First-principles data

Q: What does r2SCAN give for Dy2O4Sr (No. 62)?
A: The volume is 14.6 Å³/atom.

Q: What does optB88-vdW give for Se2Sr (No. 15)?
A: The volume is 29.3 Å³/atom.

Q: What does HSE06 give for Lu3CuO6 (P-1)?
A: The volume is 12.4 Å³/atom.

Task: estimate the r2SCAN result for Al4CaFe (No. 51).
Answer: volume 17.8 Å³/atom

Task: estimate the rVV10 result for 1T-platinum diselenide.
Answer: volume 21.8 Å³/atom
As measured, PtSe2 (P-3m1) has a volume of 20.18 Å³/atom (diffraction).

Task: estimate the r2SCAN result for Ag7AlF12 (P-1).
Answer: volume 13.6 Å³/atom

Q: What does r2SCAN give for calcium triphosphide (No. 2)?
A: The volume is 20.3 Å³/atom.

Q: What does PBEsol give for TaNbB4 (P6/mmm) (1 + 1 superlattice)?
A: The volume is 9.1 Å³/atom.

Task: estimate the r2SCAN result for CuInMgTi (No. 99).
Answer: volume 17.6 Å³/atom

Task: estimate the r2SCAN+rVV10 result for NaCmCl4 (No. 2).
Answer: volume 25.3 Å³/atom

Q: What does rVV10 give for FH4N-III?
A: The volume is 5.9 Å³/atom.
In experiments on FH4N (P63mc), the volume is 10.17 Å³/atom (diffraction).

Task: estimate the r2SCAN result for GeLa2Si (No. 38).
Answer: volume 26.5 Å³/atom

Task: estimate the HSE06 result for MgSnBr6 (P312).
Answer: volume 28.5 Å³/atom

Q: What does HSE06 give for InGa4Sb3As2 (R3m)?
A: The volume is 27.7 Å³/atom.

Q: What does r2SCAN give for BaAu2InSn (P4/nmm)?
A: The volume is 26.5 Å³/atom.

Q: What does BLYP give for Ca2AuPd (P4/mmm)?
A: The volume is 24.4 Å³/atom.